First-principles data

Calculations on orthorhombic As2O3 (No. 62) with MN15 yield a theoretical band-gap energy of 5.2 eV. In the lab, As2O3 (phase not stated) shows a band gap of 4.0 eV. With HSE06, we obtain for monoclinic Si15As11 (No. 10) a theoretical band-gap energy of 1.1 eV. With HSE06, we obtain for a random alloy of La2NiPt0.5Ti0.5O6 (P21/c) a theoretical band-gap energy of 3.8 eV. Calculations on Li2O2 (P-62m) with HSE06 yield a theoretical band-gap energy of 4.2 eV. As measured, Li2O2 (P63/mmc) has an optical gap of 3.0 eV (powder, 295 K, UV/Vis diffuse reflectance). Calculations on tetragonal Zr3SiO8 (No. 121) with G0W0 with spin-orbit coupling yield a theoretical band-gap energy of 6.2 eV. With HSE06, we obtain for CdHg2Zn2Te5 (R3m) a theoretical band-gap energy of 0.8 eV. Calculations on the (110) surface of RuPdZnGa (F-43m) (6.4 Å film) with r2SCAN yield a theoretical band-gap energy of 0.0 eV. With GW (G0W0@r2SCAN), we obtain for monazite-type YPO4 a theoretical band-gap energy of 9.0 eV. Experimentally, YPO4 (I41/amd) has an optical gap of 8.55 eV (powder, 7 K, exciton peak in VUV luminescence excitation spectrum). Calculations on tetragonal Ni5In2Bi (No. 139) with PBEsol yield a theoretical band-gap energy of 0.0 eV. Calculations on a substitutionally disordered alloy of (GaxAl1−x)2O3 (x = 0.75) (No. 12) with HSE06 yield a theoretical band-gap energy of 4.6 eV. In experiments on Ga1.5Al0.5O3 (alloy, monoclinic beta, C2/m), the band gap is 5.15 eV (film, XPS energy loss onset). Calculations on CsRbCa2As2 (P4mm) (on the lattice of CsRbCa2P2) with LDA yield a theoretical band-gap energy of 1.5 eV. With r2SCAN0, we obtain for monoclinic NaV2O4 (No. 15) a theoretical band-gap energy of 2.2 eV. With HSE06, we obtain for tetragonal Y3Cu2CmO8 (No. 99) a theoretical band-gap energy of 2.1 eV. Calculations on trigonal GaGeO3 (No. 162) with r2SCANh yield a theoretical band-gap energy of 3.9 eV. With LDA, we obtain for trigonal BaScP2O8 (No. 164) a theoretical band-gap energy of 0.0 eV. Calculations on half-Heusler HfCoSb with HSE06 yield a theoretical band-gap energy of 1.5 eV.